DFT results

With r²SCAN, we obtain for Ra2InO3Cl [P4/nmm] a calculated minimum direct band gap with spin-orbit coupling of 2.45 eV.

With rev-vdW-DF2, we obtain for tetragonal BaAuZn₂Ga [I4mm] (remark: doubtful: it includes the strain energy of another functional's geometry) a formation energy per atom of -0.45 eV/atom.

Calculations on monoclinic ordered Ta₀.₅Nb₀.₅As₂ [Cm] with r²SCAN yield an atomic volume of 18.1 Å³ per atom.

With r²SCAN, we obtain for Ca3Ga5 [Cmcm] a one-dimensional rms displacement of Ca atoms at 298 K of 0.099 angstrom and a one-dimensional rms displacement of Ga atoms at 298 K of 0.094 angstrom.

In the lab, unstrained MnCo2Ge (Fm-3m) shows an ordered moment of 3.25 μB (for Mn, XMCD). Calculations on cubic MnCo₂Ge [Fm-3m] (+3% biaxial strain in the (001) plane) with GGA-PBEsol yield a density of states N(E) averaged over approximately E_F ± 0.2 eV of 0.341 states/eV per atom, an average Fermi velocity of 4.782 10⁵ m/s, a spin polarisation of the electronic states near the Fermi level of 92.68 %, a highest spin moment of any atom of 3.023 Bohr magnetons, a magnetocrystalline anisotropy energy E_MCA (positive favors an easy axis) of -0.018 meV/atom and a magnetocrystalline anisotropy energy per unit volume (positive values favor an easy axis) of -0.249 MJ/m³.

Calculations on MgV2O2F6 [P1] with r²SCAN+U yield a highest lattice vibrational frequency of 963 1/cm, a highest long-wavelength LO phonon frequency ω_LO of 963 1/cm, a phonon band centre of 344 1/cm, a Debye temperature from the mean lattice vibrational frequency of 660 K, a widest gap in the phonon density of states of 172 1/cm and a zero-point vibrational energy of 64.0 meV/atom.

With r²SCAN+rVV10, we obtain for tetragonal Ba₄BiTe₂Cl [I4/mmm] a splitting of the top two valence bands of 0.00 eV.

Calculations on H in an interstitial position in triclinic Ba₃Al₄O₉ [P-1] with HSE yield a charge-state transition level (+1/-1) referenced to the VBM of 3.61 eV and a charge-state transition level (+1/-1) under the CBM of 1.81 eV.

Calculations on F incorporated on the Te sublattice in tetragonal diindium tritelluride [I4₁md] (site 8b at 0 0.24 0.23, in the growth that favours it most) with r²SCAN+rVV10 with HSE06 band edges yield a defect formation energy at mid-gap of 1.16 eV.

Calculations on orthorhombic NiCu₆Au₅ [Cmmm] with r²SCAN yield a density of states at the Fermi level of 0.27 per eV per atom.

Calculations on a native S interstitial in monoclinic gallium sesquisulfide with r²SCAN with HSE06 band edges yield a ZPL energy for hole capture by the -2 charge state of 1.76 eV, a reorganisation energy λ for hole capture by a centre of charge -2 of 0.74 eV, an average vibrational quantum for hole capture by a center of charge -2 of 20 meV, a lower bound to the Huang-Rhys S factor for hole capture at a centre in charge state -2 of 37.6, a classical barrier height E_b for nonradiative h⁺ capture at q = -2 of 0.36 eV and a PL band maximum ħω_max for radiative capture of a VBM hole in charge state -2 of 1.03 eV.

Calculations on monoclinic Se₈S [P2/c] (temperature: 600, bands: hse06, carriers: electrons, doping: 19) with AMSET without the carriers' screening of phonons (r²SCAN's bands fitted to HSE06's, with spin-orbit coupling) yield a Seebeck coefficient calculated with AMSET at 600 K and an electron concentration of 10¹⁹ cm⁻³ of -447 μV/K, an AMSET power factor at 600 K and optimal electron doping of 34.9 μW/(cm K²), an AMSET power factor at 600 K and optimal electron doping along the most favourable axis of 84.6 μW/(cm K²), an AMSET peak σS² along the most favourable axis divided by σS² along the least favourable axis at equal n-type doping and 600 K of 14.2 and a peak n-type ZT at 600 K with an assumed lattice thermal conductivity of 1.31.

With r²SCAN, we obtain for monoclinic Ca₂Mg₃Pt₂Sn [Cm] a second-order elastic constant C11 of 83.9 GPa, a second-order elastic constant C12 of 42.9 GPa, a second-order elastic constant C13 of 35.7 GPa, a second-order elastic constant C22 of 81.8 GPa, a second-order elastic constant C23 of 61.6 GPa and a second-order elastic constant C33 of 90.6 GPa.

With a dielectric-dependent hybrid + spin-orbit coupling, we obtain for β-Al0.75In0.5Ga0.75O3/β-Al0.5Ga1.5O3 on β-Ga2O3(010) (remark: this method failed a lab check: barrier for holes) an E_v(first layer) - E_v(second layer) of -0.025 eV.

With r²SCAN + spin-orbit coupling, we obtain for hole-type charge carriers in orthorhombic K₂CuP [Cmcm] (remark: The undoped crystal's own electrons and holes change the coefficient by 10 μV/K or more up to 10¹⁸ per cm³ at 900 K, and the second set's often at heavier doping and lower temperature too. Those values hang on the gap, and on giving electrons and holes the same relaxation time. r2SCAN usually makes a gap too narrow. HSE06 gives these bands a gap of 1.88 eV) a thermopower at 900 K for a doping level of 1e+18 cm⁻³ of 762 μV/K, a thermopower at 900 K for a doping level of 1e+19 cm⁻³ of 617 μV/K, a thermopower at 900 K for a doping level of 1e+20 cm⁻³ of 420 μV/K and a thermopower at 900 K for a doping level of 1e+21 cm⁻³ of 227 μV/K.

Calculations on hexagonal Mg₁₄MnAl [P-6m2] with r²SCAN yield a number of interstitial electrons per formula unit of 1.57.